Calculated properties

When Y4SiS3 [I4/mmm] is calculated with r²SCAN, the theoretical electronic band gap is 0.00 eV.
When C2HgN2 [I-42d] is calculated with rev-vdW-DF2 (remark: doubtful: it relaxed to a cell whose proportions differ from the given one's by over 8%), the volume per atom is 21.3 A^3/atom. Measurements on it find a volume of 20.64 Å³/atom (diffraction).
We ran r²SCAN on ScZr [Pnma, #62] and found that its reflectance at 450 nm is 60 %, its reflectance at 550 nm is 55 %, its reflectance at 633 nm is 56 % and its reflectance at 650 nm is 56 %.
We ran r²SCAN+U on NiTe6O13 [R-3, #148] and found that its distance between the nearest tellurium and oxygen atoms is 1.86 Å and its distance between the nearest nickel and oxygen atoms is 2.06 Å.
When Sn6NbOF15 [Cc] is calculated with r²SCAN, the electron effective mass along the b axis is 20 mₑ.
We ran r²SCAN on PdPtCu2 [Fm-3m, #225] and found that its PDOS(E_F) of palladium 4d orbitals per eV per atom of Pd is 1.01, its PDOS(E_F) of platinum 5d orbitals per eV per atom of Pt is 1.29 and its PDOS(E_F) of copper 3d orbitals per eV per atom of Cu is 0.64.
When La2Ag3AuAl4 [P-4m2] is calculated with r²SCAN, the interband contribution to ε_2 at 3 eV is 6.4 and the interband contribution to ε_2 at 5 eV is 8.6.
When C on P's site in Be2SnGeP4 [I-4] is calculated with HSE06, the (0/-) thermodynamic transition level above the valence band edge is 0.04 eV and the (0/-) thermodynamic transition level below the conduction band edge is 1.59 eV.
We ran PBEsol on AcIn3 [Pm-3m] and found that its net spin moment is 0.00 μB/atom.
We ran HSE06 on ZrAs2O7 [C2/c, #15] and found that its theoretical electronic band gap is 6.01 eV.
We ran r²SCAN+rVV10 on BaAs [P-62m, #189] and found that its volume per atom is 35.8 A^3/atom.
We ran r²SCAN on Ca2ZrSnN4 [P2/m, #10] and found that its formation energy from the elements is -1.17 eV/atom.
When Cu2CdSiS2Te2 [C2, #5] (-1% strain applied along the [001] axis) is calculated with PBEsol, the volume per atom is 22.5 A^3/atom.
When BaCdF4 [Cmcm, #63] (at the lattice parameters of BaMgF4) is calculated with r²SCAN, the lowest zone-centre optic mode frequency (negative when imaginary) is -105.9 cm-1, the mean electronic dielectric constant ε_∞ is 2.629 and the orientationally averaged refractive index in the long-wavelength limit is 1.621.
We ran r²SCAN with HSE06 band edges on a V_Zn center in ZnInAlO4 [Cmcm, #63] and found that its N_unpaired (q = 0) is 2, its N_unpaired (q = -1) is 1 and its N_unpaired (q = -2) is 0.00.
We ran r²SCAN on GaMoO4 [C2/m, #12] and found that its formation energy from the elements is -2.02 eV/atom.